First-principles data

MgCdO$_2$ in Pmmn; SCAN (remark: doubtful: it includes the strain energy of another functional's geometry); E$_{form}$ -2.09 eV/atom
YZn$_2$Si in Amm2; r2SCAN meta-GGA; E$_{form}$ -0.42 eV/atom
Ir$_2$B in Pnnm; r2SCAN meta-GGA; E$_{form}$ -0.04 eV/atom
BaAuAmSe$_3$ in Cmcm; r2SCAN+rVV10; E$_{form}$ -1.60 eV/atom
B2 YRh; PBE0; E$_{form}$ -1.04 eV/atom; vs measured: formation enthalpy = -152.2 kJ/mol, or -0.7887 eV/atom (powder, direct synthesis calorimetry at 1473 K)
Ga$_3$P$_4$ in Cm; r2SCAN+rVV10; E$_{form}$ -0.40 eV/atom
SrLa$_2$AlN in P4/mmm; optB86b-vdW; E$_{form}$ -0.74 eV/atom
HfSi$_3$C$_2$Ge$_2$ in P-4m2; SevenNet-l3i5 (machine-learned potential); E$_{form}$ 0.04 eV/atom